TaNbW2C2 (space group Pm) by r²SCAN → electronic density of states near the Fermi level (within about 0.2 eV) 0.380 states/eV per atom, direction-averaged Drude plasma frequency 5.577 eV, orientation-averaged ρλ product 10.79 10⁻¹⁶ Ω m²
molybdenum fluoride MoF4 (space group #1) by r²SCAN+U+rVV10 and HSE06 (remark: signs depend on the cell's orientation) → e21 -0.04 C/m², e22 -0.01 C/m², e23 0.00 C/m², e24 0.01 C/m², e25 0.00 C/m², e26 0.03 C/m²
Pr2Cu2O2TeSe (space group #99) by r²SCAN shifted to the HSE06 gap → n(E ⊥ c) at 589 nm 2.98, real part of the refractive index for E ∥ c at 589 nm 2.82
Mg2B2O5 (space group #2) by r²SCAN → one-dimensional r.m.s. amplitude of vibration of magnesium atoms at 0 K 0.050 Å, one-dimensional r.m.s. amplitude of vibration of boron atoms at 0 K 0.051 Å, one-dimensional r.m.s. amplitude of vibration of oxygen atoms at 0 K 0.055 Å
post-perovskite Al2O3, under an applied pressure of 1.5 GPa by HSE06 → cell volume per atom 8.1 Å3/atom; vs experiment: Al2O3 (R-3c) at ambient pressure: volume 8.49 Å³/atom (diffraction)
Gd3MnGaS7 (space group P63) by r²SCAN and HSE06 → ε_s 16.7
CaCo2AsP (space group #107) by r²SCAN → CIE 1976 lightness 74, a* value -2, yellowness (b*) 11, C* value in CIELAB color space 11
Sr-Mg-Bi compound SrMg2Bi2 (space group #164) by LDA → calculated minimum direct energy gap 0.581 eV
silver zinc fluoride AgZnF6 (space group #148) by HSE06 → maximum magnitude of the atomic-sphere moment μ(Ag) 0.40 Bohr magnetons, maximum magnitude of the atomic-sphere moment μ(F) 0.20 Bohr magnetons
K2Pt(SH)6 (space group #147) by r²SCAN+rVV10 → average net Bader charge per K atom 0.85 e, average net Bader charge per Pt atom 0.58 e, average net Bader charge per H atom -0.01 e, average net Bader charge per S atom -0.37 e
barium palladium sulfide BaPdS2 (space group #63), point defect S_i, at the allowed chemical potentials that minimize its formation energy by r²SCAN+rVV10 with HSE06 band edges → E_form (E_F at midgap) 0.84 eV
europium nickel boride EuNi4B (space group #191) by r²SCAN → magnetic moment per atom 1.10 Bohr magnetons per atom